formula  symmetry  case  experiment  functional  result
D022 niobium trialuminide (NbAl3)  I4/mmm, tetragonal  -  -  PET-OMAD-S (machine-learned potential)  mean linear thermal expansion coefficient at 300 K 13.73 10⁻⁶/K; mean Grüneisen parameter at 300 K 2.013; heat capacity at constant pressure at 300 K 90.48 J/(mol K); entropy at 298.15 K 94.28 J/(mol K)
Zr2RbP3O12  P213, cubic  -  -  a learned potential, quasi-harmonic to first order, at constant pressure, on a structure that the potential relaxed and DFT didn't  heat capacity at constant pressure at 300 K by a learned potential 297 J/(mol K)
GeIr2OsSe5  Pca21, orthorhombic  element: Ge  -  a learned potential, harmonic, on a structure that the potential relaxed and DFT didn't  ratio of the lowest phonon gap's upper edge to its lower (1 if there is no gap) by a learned potential 1.08; zero-point energy by a learned potential 36.9 meV per atom; vibrational entropy at 298 K by a learned potential 257.4 J/(mol K); mean frequency of Ge's vibrations by a learned potential 220 cm⁻¹; root-mean-square displacement of Ge along one axis at 298 K by a learned potential 0.060 Å
CsCdAs  P63/mmc  element: Cs  -  PBEsol, harmonic  ratio of the lowest phonon gap's upper edge to its lower (1 if there is no gap) by PBEsol 1.37; zero-point energy by PBEsol 16.8 meV per atom; vibrational entropy at 298 K by PBEsol 152.1 J/(mol K); mean frequency of Cs's vibrations by PBEsol 51 cm⁻¹; mean force constant of Cs by PBEsol 22 N/m; root-mean-square displacement of Cs along one axis at 0 K by PBEsol 0.0521 Å
rock salt rubidium chloride (RbCl)  Fm-3m, cubic  -  linear thermal expansion coefficient 36 10⁻⁶/K (NaCl type), Grüneisen parameter 1.57 (NaCl structure, 298 K, thermal expansion data), heat capacity 51.2 J/(mol K) (298 K), standard entropy 22.9 cal/(mol K) (298 K)  PET-OMAD-S (machine-learned potential)  mean linear thermal expansion coefficient at 300 K 37.40 10⁻⁶/K; mean Grüneisen parameter at 300 K 1.564; heat capacity at constant pressure at 300 K 51.60 J/(mol K); entropy at 298.15 K 95.84 J/(mol K)
ULi3O4  I4/mmm, tetragonal  -  -  PBEsol, harmonic  zero-point energy by PBEsol 58.0 meV per atom; vibrational entropy at 298 K by PBEsol 168.0 J/(mol K); harmonic heat capacity at 298 K by PBEsol 162.4 J/(mol K)
akimotoite (MgSiO3)  R-3  -  linear thermal expansion coefficient 8.13 10⁻⁶/K (298 to 876 K, X-ray cell volumes), linear thermal expansion coefficient 10 10⁻⁶/K (ilmenite, along c, 298 to 876 K), heat capacity 77 J/(mol K) (300 K, smoothed fit to three published calorimetric data sets), standard entropy 53.7 J/(mol K) (298.15 K, thermal relaxation calorimetry); MgSiO3 (enstatite, Pbca): Grüneisen parameter 1.23 (300 K)  PBEsol  mean linear thermal expansion coefficient at 300 K 6.564 10⁻⁶/K; thermal expansion coefficient across the c axis at 300 K 5.620 10⁻⁶/K; thermal expansion coefficient along the c axis at 300 K 8.453 10⁻⁶/K; mean Grüneisen parameter at 300 K 1.308; heat capacity at constant pressure at 300 K 80.50 J/(mol K); entropy at 298.15 K 54.70 J/(mol K)
α-alane (aluminum hydride) (AlH3)  -  under 6 GPa  AlH3 (hexagonal, R-3c) at ambient pressure: heat capacity 9.61 cal/(mol K) (298.15 K, calorimetry)  LDA  lowest optical phonon at the zone centre (negative if imaginary) 285.6 cm⁻¹; mean linear thermal expansion coefficient at 300 K 4.874 10⁻⁶/K; thermal expansion coefficient across the c axis at 300 K 5.134 10⁻⁶/K; thermal expansion coefficient along the c axis at 300 K 4.353 10⁻⁶/K; mean Grüneisen parameter at 300 K 0.452; heat capacity at constant pressure at 300 K 37.276 J/(mol K)
H3OF  Cc, monoclinic  -  -  PBEsol, harmonic  ratio of the lowest phonon gap's upper edge to its lower (1 if there is no gap) by PBEsol 1.21; zero-point energy by PBEsol 200.0 meV per atom; vibrational entropy at 298 K by PBEsol 65.5 J/(mol K); harmonic heat capacity at 298 K by PBEsol 52.5 J/(mol K)
AlCuTi  P3m1, trigonal  -  -  PET-OMAD-S (machine-learned potential)  lowest optical phonon at the zone centre (negative if imaginary) 101.0 cm⁻¹; mean linear thermal expansion coefficient at 300 K 17.52 10⁻⁶/K; thermal expansion coefficient across the c axis at 300 K 25.12 10⁻⁶/K; thermal expansion coefficient along the c axis at 300 K 2.311 10⁻⁶/K; mean Grüneisen parameter at 300 K 2.132; heat capacity at constant pressure at 300 K 71.49 J/(mol K)
Li4SiO4  Cm  -  Li4SiO4 (P21/m): heat capacity 163.6 J/(mol K) (300 K)  r2SCAN, harmonic, at constant volume  harmonic heat capacity at 298 K by r2SCAN 148.5 J/(mol K)
NiTaB2  Pnma, orthorhombic  element: Ni  -  r2SCAN, harmonic, at constant volume  harmonic heat capacity at 298 K by r2SCAN 72.0 J/(mol K)
HfZrN  Cmmm  -  -  a learned potential, harmonic, on a structure that the potential relaxed and DFT didn't  ratio of the lowest phonon gap's upper edge to its lower (1 if there is no gap) by a learned potential 1.73; zero-point energy by a learned potential 52.0 meV per atom; vibrational entropy at 298 K by a learned potential 74.7 J/(mol K)
Pd2HoGe2  P4/nmm, tetragonal  -  -  PBEsol, quasi-harmonic to first order, at constant pressure, with the electrons' part, if any  heat capacity at constant pressure at 300 K by PBEsol 124.5 J/(mol K)
ZnAuNb  P63/mmc, hexagonal  -  -  PET-MAD, harmonic, at constant volume, on a structure that the potential relaxed and DFT didn't  harmonic heat capacity at 298 K by a learned potential 72.0 J/(mol K)
BiYF6  Amm2, orthorhombic  -  -  a learned potential, harmonic, at constant volume, on a structure that the potential relaxed and DFT didn't  harmonic heat capacity at 298 K by a learned potential 173.6 J/(mol K)